Computed values

1. GaAlN2 [R3m], +1.6% biaxial strain in the (0001) plane: rev-vdW-DF2 atomic volume 11.4 Å3/atom
2. orthorhombic CaCo2B2 [#62]: r2SCAN atomic volume 12.4 Å3/atom
3. rock-salt BaS: PBE atomic volume 33.2 Å3/atom; vs experiment: volume 32.58 Å³/atom (diffraction)
4. cubic BaFe3Hf4O12 [#204]: r²SCAN+U atomic volume 12.3 Å3/atom
5. tetragonal Ba5Ge3 [#140]: r2SCAN atomic volume 38.1 Å3/atom; vs experiment: Ba5Ge3 (P4/ncc): volume 37.54 Å³/atom (298 K, diffraction)
6. orthorhombic CaIrO3 [#63]: r2SCAN atomic volume 11.3 Å3/atom; vs experiment: volume 11.34 Å³/atom (diffraction)
7. orthorhombic LiSbS2 [#62]: r²SCAN+D4 atomic volume 22.0 Å3/atom
8. trigonal FeRuCl6 [#149]: r²SCAN+U+rVV10 atomic volume 22.6 Å3/atom